DFT results

crystal  symmetry  system  theory  remark  result  experimental value
α-rhombohedral elemental boron  -  -  r2SCAN + spin-orbit coupling  -  undoped Seebeck coefficient (a, 900 K) 501 μV/K; undoped Seebeck coefficient (c, 900 K) -362 μV/K  -
Ru2Co5  -  (0001) film, about 14 Å thick ({111} on the underlying cubic axes), with Cu for the outermost Ru  PBEsol+DMFT  -  largest lasting moment of a d shell in the paramagnet 0.977 μB; largest instantaneous moment of a d shell 1.661 μB; mass enhancement of the quasiparticles 2.450  -
HgP  C2/m  -  r2SCAN+rVV10  -  density 8.13 g/cm³; energy above competing phases 84 meV/atom; cohesive energy 2.06 eV/atom  -
PtNi4Sc  F-43m, No. 216  -  DFT (r2SCAN)  -  states at the Fermi level 0.96 per eV per atom  -
AlInZr2  P4/mmm, No. 123  aluminum-site silicon, 1 in 8  DFT (r2SCAN)  -  substitution energy -0.21 eV  -
Cu4YP2  P42/mnm, No. 136  -  DFT (r2SCAN)  -  electrons per atom (filled shells, Y 4d) 2.4; band centre from the Fermi level (filled shells, Y 4d) -3.63 eV; electrons per atom (filled shells, Cu 3d) 9.7; band centre from the Fermi level (filled shells, Cu 3d) -3.70 eV; electrons per atom (filled shells, P 3p) 4.1; band centre from the Fermi level (filled shells, P 3p) -4.65 eV  -
Ru2WV3  Cmmm, No. 65  -  DFT (r2SCAN)  -  shear modulus 121 GPa; Young's modulus 315 GPa; Poisson ratio 0.30; density 10.9 g/cm³; hydrostatic bulk modulus 269 GPa; universal anisotropy index 0.10  -
PtPdBa2O6  P-3m1, No. 164  -  DFT (r2SCAN)  -  hole mass (in the ab plane) 6.1 m_e; hole mass (along c) 1.8 m_e  -
Ba2Si3O8  P21  at 300 K  DFT (r2SCAN)  -  cubic forces at classical thermal displacements percent of harmonic 14; four phonon percent of heat carrying phonons scattering 14; tunnelling percent of conductivity 28  -
CrCa2N3  C2/c, No. 15  -  DFT (r2SCAN)  -  largest spin moment within a sphere 0.58 μB; best other order less best altermagnet -28 meV per magnetic atom  -
Tl3CdMn2Cl9  P-3m1  -  r2SCAN+U+rVV10  -  electron mass (in the ab plane) 0.38 m_e; electron mass (along c) 0.44 m_e  -
Mo3NH2  P-6m2, No. 187  -  DFT (r2SCAN)  -  shear modulus 208 GPa; Young's modulus 511 GPa  -
AlPd8Mg2  C2/m, No. 12  -  DFT (r2SCAN)  -  unscreened plasma energy of free electrons 4.33 eV; least unscreened plasma energy over polarisations 3.46 eV; plasmonic quality −ε1/ε2 at 633 nm 0.38; sunlight absorbed by an opaque piece 37 %; daylight through a 10 nm film 26 %; width of hyperbolic range 0.00 eV  -
SiN2  Pa-3, No. 205  nitrogen-site carbon, in equilibrium with the phases into which the crystal would decompose  r2SCAN with HSE06 band edges  -  formation energy with Fermi level at valence band top (charge 0) 3.14 eV; formation energy with Fermi level at valence band top (charge -1) 4.45 eV  -
CoPt6Zn5  Immm  -  DFT (r2SCAN)  -  resistivity times mean free path along worst axis 19.9 ×10⁻¹⁶ Ω m²  -
AlNi6Ca2Si  R-3, No. 148  -  DFT (r2SCAN)  -  unscreened plasma energy of free electrons 3.03 eV; least unscreened plasma energy over polarisations 1.67 eV; lowest plasmon 12.23 eV; plasmonic quality −ε1/ε2 at 633 nm 0.13; sunlight absorbed by an opaque piece 41 %; daylight through a 10 nm film 28 %  -
Ir4RuNb5  P4/mmm, No. 123  -  DFT (r2SCAN)  -  field gradient Vzz (Ru) 8.63 ×10²¹ V/m²; field gradient's asymmetry (Ru) 0.00; quadrupole coupling size (Ru) 96.0 MHz; highest NQR line (Ru) 28.8 MHz  -
Pd7Ge2Bi  I4/mmm, No. 139  -  DFT (r2SCAN)  metallic, and in good metals electrons carry most of the heat  bulk over shear modulus 3.51; longitudinal sound speed 4.31 km/s; transverse sound speed 1.96 km/s; mean sound speed 2.21 km/s; Debye temperature 257 K; minimum lattice thermal conductivity 0.70 W/(m K)  -
Pr2(HPO3)3·H2O  P21/c  -  DFT (r2SCAN)  -  electron mass (at 22° from [101]) 4.7 m_e; electron mass (along b) 11 m_e; electron mass (along [10−1]) 38 m_e  -
Ag2SrSeTe  P3m1, No. 156  +3% biaxial strain in the (10-10) plane, other dimensions held  r2SCAN+SOC  -  theoretical band gap 0.53 eV  -
RhCo  I41/amd  (110) surface, 5.1 Å film  PBEsol+DMFT  -  largest lasting moment of a d shell in the paramagnet 1.558 μB; largest instantaneous moment of a d shell 1.900 μB; mass enhancement of the quasiparticles 3.202  -
Al2Na5  R-3m, No. 166  -  DFT (PBEsol)  -  density of states within about 0.2 eV of the Fermi level 0.492 states/eV per atom; shear modulus (Hill average) 7.52 GPa; Young's modulus (Hill average) 19.68 GPa; elastic constant C11 35.53 GPa; elastic constant C12 9.17 GPa; elastic constant C13 4.88 GPa  -
Rh2CaB2C  I4/mmm, No. 139  -  DFT (r2SCAN)  -  density 6.26 g/cm³; cohesive energy 5.95 eV/atom; states at Fermi level 0.574 per eV per atom  -
Mn4CsCl9  I41/a, No. 88  -  hybrid DFT (HSE06)  -  theoretical band gap 5.29 eV  -
anatase titanium(IV) oxide  I41/amd, No. 141  -  HSE06+BSE  -  binding energy of the lowest direct exciton 0.332 eV; energy of the lowest bright exciton 3.681 eV; refractive index at 589 nm with excitons 2.544  refractive index = 2.55 (anatase, in air); TiO2 (I41/amd): exciton binding = 0.18 eV (for the direct exciton, relative to the direct gap, at 20 K, by photoemission and ellipsometry, on an n-doped single crystal)
chromatite (calcium chromate(VI))  -  (110) slab, outermost layer 2 O, subsurface CaCr, from the bulk band edges  hybrid DFT (HSE06)  -  surface electron affinity 5.01 eV  -
hexagonal Ti2GaC(0001) on bcc Cr(111)  -  -  r2SCAN+rVV10  -  work of separation 4.30 J/m²; shortest distance across 2.49 Å; contact potential 0.852 eV  -
Na2SrMnCl6  R3  -  r2SCAN + spin-orbit coupling  -  magnetic anisotropy constant -0.0028 MJ/m³; magnetic anisotropy energy -0.0045 meV per magnetic atom; spin magnetisation 0.23 T  -
glassy O0.5714Al0.2857Mg0.1429  -  magnesium-site rhodium  hybrid DFT (HSE06)  this method failed its lab check; a learned potential made the glass  standard deviation over sites of the transition level above valence band (+2/+1) 0.29 eV; standard deviation over sites of the transition level above valence band (+1/0) 0.19 eV; standard deviation over sites of the transition level above valence band (0/-1) 0.14 eV  -
AlTlTe2  I-42d, No. 122  -  hybrid DFT (HSE06)  -  theoretical least direct gap 2.49 eV; theoretical band gap with spin-orbit coupling 1.92 eV  -
ZnSbF7  Imma, No. 74  -  DFT (r2SCAN)  -  bulk over shear modulus 1.41; longitudinal sound speed 3.02 km/s; transverse sound speed 1.82 km/s; mean sound speed 2.01 km/s; Debye temperature 239 K; minimum lattice thermal conductivity 0.59 W/(m K)  -
Rb3CoH6  Fm-3m  -  DFT (PBEsol)  -  theoretical band gap 1.90 eV  -